DFT (r2SCAN) gives LiZr2N3 in Immm, No. 71 (remark: without LO-TO splitting) a top optical phonon of 634 cm-1.
PET-OMAD-S (machine-learned potential) predicts that niobium monoarsenide in I41md, No. 109 (remark: without LO-TO splitting) has a top optical phonon of 272 cm-1. Experimentally, NbAs (I41md) has a highest zone-centre phonon of 268 cm⁻¹ (at room temperature, by Raman spectroscopy, on a single crystal).
DFT (r2SCAN) predicts that strontium zincate in Pnma, No. 62 (remark: without LO-TO splitting) has a top optical phonon of 651 cm-1.
DFT (PBEsol) predicts that pyrite ferrous disulfide (remark: without LO-TO splitting) has a top optical phonon of 441 cm-1. Measurements on it find a highest zone-centre phonon of 430 cm⁻¹ (pyrite, cubic, single crystal, 300 K, micro-Raman).